Calculated properties

CsCu3Se2 in P-3m1 by hybrid DFT (HSE06) => volume 31.5 Å³/atom
barium nitride hydride in #166, +0.5% biaxial strain in the (0001) plane by DFT-PBEsol => volume 23.4 Å³/atom [expt.: unstrained Ba2NH (R-3m): volume = 23.97 Å³/atom (293 K, diffraction)]
Rb2KZrOF5 in #107 by DFT (r2SCAN) => volume 19.2 Å³/atom
rhombohedral silver antimony telluride by DFT (LDA) => volume 26.3 Å³/atom [expt.: AgSbTe2 (P4/mmm): volume = 27.91 Å³/atom (293 K, diffraction)]
lithium carbodiimide in #139 by DFT-PBE => volume 12.1 Å³/atom [expt.: volume = 11.78 Å³/atom (diffraction)]
Zr5TaC4 in #156, at 3 GPa by PET-OMAD-S (machine-learned potential) => volume 14.8 Å³/atom
KO3Br in R3m, +1.2% biaxial strain in the (0001) plane by DFT (r2SCAN) => volume 16.9 Å³/atom [expt.: unstrained KO3Br (R3m): volume = 16.95 Å³/atom (diffraction)]
NaCuSnSe2 in P4/nmm by hybrid DFT (HSE06) => volume 22.7 Å³/atom
Tl2HgSiTe4 in #21 by r2SCAN+rVV10 => volume 32.5 Å³/atom
ScInGaN3 in #11 by MACE-MPA-0+D3(BJ) (machine-learned potential) => volume 11.1 Å³/atom
FeO3 in #221 by r2SCAN+U => volume 12.5 Å³/atom
calcite LuBO3 in R-3c by PET-OMat-S (machine-learned potential) => volume 11.3 Å³/atom [expt.: volume = 11.31 Å³/atom (diffraction)]
KZnAlAs2 in #156 by DFT (r2SCAN) => volume 24.5 Å³/atom
NiAs-type nickel(II) telluride in #194 by CHGNet 0.3.0 (machine-learned potential) => volume 18.4 Å³/atom [expt.: volume = 18.15 Å³/atom (diffraction)]
SiClF2 in #2 by DFT (r2SCAN) => volume 20.6 Å³/atom
Sr2ScGaO5 in Ima2 by DFT (r2SCAN) => volume 14.2 Å³/atom